Compound  Symmetry  System  experimental value  Functional  V/N [A^3/atom]
Ba2PdH4  I4/mmm  -  -  r2SCAN meta-GGA  17
rhombohedral manganese bismuth telluride (Bi₂MnTe₄)  R3̄m  -  volume 31.69 Å³/atom (diffraction)  r2SCAN+rVV10  32
monoclinic Sr₄HfRu₃O₁₂  P2₁/c  -  -  r2SCAN meta-GGA  13
WMo3  P4/mmm  -  -  DFT (PBEsol)  15
hexagonal EuCo₂Al₉  P6/mmm  uniaxial strain ∥ [11̄00]: +3%  unstrained EuCo2Al9 (P6/mmm): volume 17.40 Å³/atom (293 K, diffraction)  MACE-MPA-0 (machine-learned potential)  18
BaCaTc2O6  Cmcm  -  -  r2SCAN meta-GGA  12
ReTeS  F-43m  -  volume 21.11 Å³/atom (296 K, diffraction)  r2SCAN meta-GGA  22
tetragonal AlBP₂  P4̄m2  -  -  PET-OMAD-S (machine-learned potential)  16
orthorhombic calcium zirconium selenide (CaZrSe₃)  Pnma  -  -  r2SCAN meta-GGA  25
cubic copper(I) bromide (CuBr)  Pm3̄m  -  CuBr (F-43m): volume 23.03 Å³/atom (diffraction)  r2SCAN+D4  19
trigonal SrMg₂Bi₂  P3̄m1  -  -  PET-OMAD-S (machine-learned potential)  31
Pt2O3F2  C2/m  -  -  r2SCAN meta-GGA  12
gahnite (zinc aluminate)  -  uniaxial strain ∥ [001]: +1.6%  unstrained ZnAl2O4 (Fd-3m): volume 9.44 Å³/atom (diffraction)  PET-OMat-S (machine-learned potential)  10
orthorhombic TaMoN₂  Pmm2  -  -  DFT (PBEsol)  10
xifengite (Fe₅Si₃)  -  -  volume 11.58 Å³/atom (diffraction)  r2SCAN meta-GGA  11
tetragonal La₂ThI₂Br₅  I4/mmm  -  -  r2SCAN+U  33
rhombohedral Rb₂MgGeCl₆  R3̄  -  -  r2SCAN+rVV10  26
orthorhombic NbMo  Cmme  -  -  r2SCAN meta-GGA  17
NaSbF6  Fm-3m  -  volume 17.13 Å³/atom (diffraction)  DFT (PBEsol)  18
hexagonal KLiGeF₆  P6₃mc  -  -  HSEsol  14
tetragonal TaNbAg₂  P4/mmm  -  -  DFT (PBE)  18
tetragonal ScAsSe  P4/nmm  -  -  rev-vdW-DF2  19
rocksalt barium sulfide  Fm3̄m  at 1.5 gigapascals  BaS (Fm-3m) at ambient pressure: volume 32.58 Å³/atom (diffraction)  WC  31
hexagonal Rh₂BH  P6₃/mmc  -  -  r2SCAN meta-GGA  9